NaSnH (P2₁/m) by AM05 (remark: doubtful: it includes the strain energy of another functional's geometry) -> E_f -0.09 eV per atom
NbCoRh (Ima2) by r²SCAN + spin-orbit coupling -> μ_orb of Nb (spins ∥ b) 0.002 μB, μ_orb of Co (spins ∥ b) 0.052 μB, μ_orb of Rh (spins ∥ b) 0.010 μB, orbital moment μL of Nb for spins parallel to the c axis -0.004 μB, orbital moment μL of Co for spins parallel to the c axis 0.043 μB
HgCdTe₂ (I4̄2d) by r²SCAN+rVV10 -> root-mean-square displacement of Hg along one axis at 0 K 0.049 angstrom, root-mean-square displacement of Cd along one axis at 0 K 0.050 angstrom, root-mean-square displacement of Te along one axis at 0 K 0.043 angstrom
BaAg2TiSe3S (P1), electrons by r²SCAN + spin-orbit coupling (remark: The undoped crystal's own electrons and holes change the coefficient by 10 μV/K or more up to 10¹⁸ per cm³ at 600 K and up to 10¹⁹ at 900 K, and the second set's often at heavier doping and lower temperature too. Those values, of which some even have their sign reversed, hang on the gap, and on giving electrons and holes the same relaxation time. r2SCAN usually makes a gap too narrow. HSE06 gives these bands a gap of 1.33 eV) -> Seebeck coefficient α for a doping density of 1e+18/cm³ at room temperature -583 μV/K, Seebeck coefficient α for a doping density of 1e+19/cm³ at room temperature -386 μV/K, Seebeck coefficient α for a doping density of 1e+20/cm³ at room temperature -196 μV/K, Seebeck coefficient α for a doping density of 1e+21/cm³ at room temperature -73 μV/K
CdZn3Hg2S5Se (Cm), +3.6% biaxial strain in the (001) plane, other dimensions held by HSE06 hybrid DFT -> lowest ω_opt(Γ) (< 0 if imaginary) 24.06 cm^-1
Fe2Rh3Zn (P4/mmm) by r2SCAN meta-GGA -> density of states at the Fermi energy 0.21 per eV per atom
PdTi₃S₆ (P3̄1c) by r2SCAN meta-GGA -> Drude plasma frequency 1.78 eV, r.m.s. Fermi speed 2.77 ×10⁵ m/s, interconnect figure of merit ρλ 45.2 ×10⁻¹⁶ Ω m², lowest free-carrier plasma energy 1.61 eV, maximum plasma energy ħω_p 2.09 eV, ρλ product along the best axis 34.3 ×10⁻¹⁶ Ω m²
V2SiO5 (Fddd), at 600 K by r²SCAN+U -> third-order force as a percentage of the second-order force for classical thermal displacements 20, Γ_4ph as a percentage of Γ_total for heat-carrying phonons 13, percentage of lattice thermal conductivity from wave-like tunnelling 18
GeAsSe (Pnna), holes by HSE06 + spin-orbit coupling -> Seebeck coefficient α for a doping density of 1e+18/cm³ at 600 K 742 μV/K, Seebeck coefficient α for a doping density of 1e+19/cm³ at 600 K 544 μV/K, Seebeck coefficient α for a doping density of 1e+20/cm³ at 600 K 346 μV/K, Seebeck coefficient α for a doping density of 1e+21/cm³ at 600 K 152 μV/K
Mg₂Cu₂SnGe (P4̄m2) by r2SCAN meta-GGA -> plasma energy (minimum over polarisation directions) 6.46 eV, second-highest principal plasma energy divided by the highest 1, solar absorptivity of a planar surface 31 %, visible light transmittance of a film 10 nm thick 78 %, plasmonic quality factor −ε1/ε2 at 633 nm 1.87, reflectance R at λ = 633 nm 68 %
La₂Pd₆B (R3̄m) by r2SCAN meta-GGA -> Drude plasma frequency 3.07 eV, r.m.s. Fermi speed 5.13 ×10⁵ m/s, interconnect figure of merit ρλ 28.8 ×10⁻¹⁶ Ω m², lowest free-carrier plasma energy 2.75 eV, maximum plasma energy ħω_p 3.22 eV, ρλ product along the best axis 25.2 ×10⁻¹⁶ Ω m²
alpha-V2O5 (Pmmn), interstitial V by HSE06 hybrid DFT (remark: further charges may be stable) -> (+/2+) double donor level above the valence band 2.58 eV, (+/2+) double donor level below the conduction band 0.68 eV
D022 trinickel aluminide by r2SCAN meta-GGA (remark: doubtful: the average over energy may be far from the value at the Fermi level itself, and can even change the other way) -> DOS within ~0.2 eV of EF 1.291 states/eV per atom
Cu₂F₃ (Imm2) by r2SCAN meta-GGA -> bulk modulus 38 GPa
Ru₂CuAl (Pmmm), on the lattice of Pt2CuAl by WC -> calculated band gap Eg 0.00 eV
Cr₂Mn (I4/mmm) by r2SCAN meta-GGA -> E_f 0.03 eV per atom
VNiPt3 (C2/c) by r2SCAN meta-GGA -> electric field gradient Vzz at V 1.52 ×10²¹ V/m², electric field gradient asymmetry η at the vanadium nucleus 0.76, modulus of the vanadium nuclear quadrupole coupling e²Qq/h 1.91 MHz, highest V NQR frequency 0.383 MHz, electric field gradient Vzz at Ni -1.18 ×10²¹ V/m²
strontium indate (Pnma), Sr vacancy (V_Sr) by HSE06 hybrid DFT -> (2-/0) transition level above the valence band 1.23 eV, (2-/0) transition level below the conduction band 2.25 eV
MnAu₆Ga (C2/m) by r2SCAN meta-GGA -> density of states at the Fermi energy 0.28 per eV per atom
Mn₄OF₆ (P6₃mc) by HSE06 hybrid DFT -> calculated direct gap Eg^dir 4.10 eV
Fe₂TeSeS₂ (Pm) by PET-OMat-S (machine-learned potential) -> E_f -0.30 eV per atom
Y₃Cu₂Ga (P4/mmm) by r2SCAN meta-GGA -> bare conduction-electron plasma energy Ep 3.77 eV, lowest principal unscreened plasma frequency 3.37 eV, lowest plasmon energy ħω_pl 12.71 eV, plasmonic quality factor −ε1/ε2 at 633 nm 0.08, absorptance averaged over the solar spectrum in the opaque limit 45 %, fraction of daylight transmitted by a 10-nm-thick film 31 %
AuGaTe2 (Ibam), sheet, 1 layer by r²SCAN+D3(BJ) -> conduction band minimum below the vacuum level 4.09 eV
rocksalt magnesia by r2SCAN meta-GGA -> C11 311 GPa, C12 94.7 GPa, C44 157 GPa [experiment: C11 = 289 GPa (single crystal, 293 K), C12 = 95.36 GPa, C44 = 151.4 GPa (NaCl type, single crystal)]
olivine-type Ca₂SiSe₄, Ca vacancy (V_Ca), site 4c at 0.23 0.25 0.48 by HSE06 hybrid DFT -> (-/0) acceptor level above the valence band 1.02 eV, (-/0) acceptor level below the conduction band 2.44 eV, (2-/-) double acceptor level above the valence band 1.14 eV, (2-/-) double acceptor level below the conduction band 2.32 eV
CuFeO₃ (R3̄), start: r²SCAN by spin-polarised G₀W₀@r²SCAN (with PBEsol+U's spin-orbit coupling added) -> CBM spin splitting (G0W0+SOC, r²SCAN starting point) 0.68 eV, position of the lowest empty d state relative to the CBM from r²SCAN-based G₀W₀ with spin-orbit coupling 0.00 eV
molybdenum monoarsenide (P4/nmm) by r2SCAN meta-GGA -> ρ0λ within the basal plane 8.593 10⁻¹⁶ Ω m², product of resistivity and electron mean free path along the c direction 12.81 10⁻¹⁶ Ω m²
Ca₂Pt₃As (R3̄m) by r2SCAN meta-GGA -> average Ca Bader charge 1.39 e, average Pt Bader charge -0.87 e, average As Bader charge -0.18 e
Ag₈C₃₁N₂₄S (P1) by r²SCAN+D4 -> theoretical density 2.76 g/cm3, decomposition energy ΔEd (compound minus competing phases) 537 meV per atom
Ga2Se2S (Cc) by r2SCAN meta-GGA (remark: signs depend on the cell's orientation) -> linear electro-optic coefficient r33 5.54 pm/V, linear electro-optic coefficient r13 -2.88 pm/V, linear electro-optic coefficient r51 -1.70 pm/V, linear electro-optic coefficient r23 -1.51 pm/V, linear electro-optic coefficient r42 -1.08 pm/V, linear electro-optic coefficient r11 0.98 pm/V
olivine MnFeSiO₄ by r²SCAN+U -> theoretical density 4.27 g/cm3, decomposition energy ΔEd (compound minus competing phases) 8 meV per atom [experiment: density = 4.249 g/cm³ (olivine, 298 K, X-ray diffraction)]
Sc₂MoO₆ (P321), temperature: 900, bands: hse06, carriers: electrons, doping: 19 by strained cells' stresses (r²SCAN+U) -> AMSET input longitudinal modulus 263 GPa